First-principles data

## B2C2La (space group No. 127)
r²SCAN+rVV10 results
cell volume per atom: 11.6 A^3/atom
experimental value: volume 11.55 Å³/atom (diffraction)

## Pt2Rb3S10Sc3 (space group No. 8)
r²SCAN+rVV10 results
cell volume per atom: 24.9 A^3/atom

## CdCu2SnTe4 (space group No. 82)
r²SCAN+rVV10 results
mass density: 6.07 g/cm^3
decomposition energy ΔE_d (compound minus competing phases): 15 meV atom⁻¹
cohesive energy: 3.12 eV/atom
experimental value: CdCu2SnTe4 (monoclinic): density 6.14 g/cm³

## Cs2NaCaF5 (space group Pmmm)
r2SCAN results
mass density: 3.94 g/cm^3
cohesive energy: 4.31 eV/atom

## Bi2O2IBr (space group Pmn21)
PBEsol results
relative permittivity ε_r (electronic contribution, averaged over directions): 7.474
direction-averaged n(0): 2.734

## C2Ta2Y (space group No. 166)
PBE results
total magnetic moment per atom: 0.00 μB per atom

## Sb2Sn2Ti3(110) surface (space group No. 12), d_slab = 8.0 Å
PBE+SOC results
electron work function: 4.03 eV

## C4Mo2Ta3 (space group No. 164), spin-restricted
r2SCAN results
mass density: 12.43 g/cm^3
cohesive energy: 7.76 eV/atom
electronic DOS g(E_F): 0.423 per eV per atom

## cuprite cuprous oxide
GW (G₀W₀@PBE) results
calculated bandgap energy: 1.25 eV
experimental value: band gap 2.1 eV (direct)

## AlCa2NbO6 (space group No. 148)
r2SCAN results
cell volume per atom: 11.1 A^3/atom

## BaO6SiTe (space group No. 149)
r2SCAN results
calculated smallest valence-to-conduction band separation at the same k-point: 4.42 eV

## NaLi3TiO4 (space group Fmm2)
r²SCANh results
calculated smallest valence-to-conduction band separation at the same k-point: 6.44 eV
mass density: 2.63 g/cm^3
decomposition energy ΔE_d (compound minus competing phases): 22 meV atom⁻¹

## Li2EuSiO4 (space group I-42m)
HISS results
calculated HISS band gap: 4.00 eV
calculated smallest vertical gap relative to the band gap E_g, both from HISS: 0.06 eV

## Tm2TeO6 (space group P-31m)
r²SCAN+rVV10 results
cell volume per atom: 14.6 A^3/atom

## Cd7I2Te6 (space group No. 115)
HSE06 results
calculated bandgap energy: 1.80 eV

## Li2S3Ti (space group No. 12)
r2SCAN results
mass density: 2.66 g/cm^3
cohesive energy: 4.34 eV/atom

## HoCuS2 (space group Pnma)
r2SCAN results
mass density: 5.97 g/cm^3
decomposition energy ΔE_d (compound minus competing phases): -11 meV atom⁻¹

## Li6O8Zn5 (space group No. 1)
r2SCAN results
decomposition energy ΔE_d (compound minus competing phases): 47 meV atom⁻¹

## cubic lead titanate (space group No. 221)
TPSS results
calculated bandgap energy: 1.65 eV

## C2InV(11-20) surface (space group No. 160), d_slab = 8.5 Å
revPBE results
surface IP: 3.92 eV

## CuF6Sr2 (space group No. 64)
r2SCAN results
mass density: 4.37 g/cm^3
decomposition energy ΔE_d (compound minus competing phases): 2 meV atom⁻¹
cohesive energy: 4.87 eV/atom
experimental value: CuF6Sr2 (P-4b2): density 4.29 g/cm³ (powder, direct density measurement)

## Fe12N4Zn (space group No. 204), double counting: fixed, kelvin: 600
PBEsol+DMFT at 600 K with a fixed double counting results
minimum of the magnetic-ion character at the VBM and at the CBM (DMFT, 0 if gapless or if the gap is set by a wide band): 0.0 %

## MnNi4O5 (space group No. 15)
r²SCAN+U results
ΔH_f: -1.38 eV/atom

## MgZnO2 (space group R3m), +1.2% biaxial strain in the (0001) plane
LDA results
effective mass of electrons: 0.25 m_e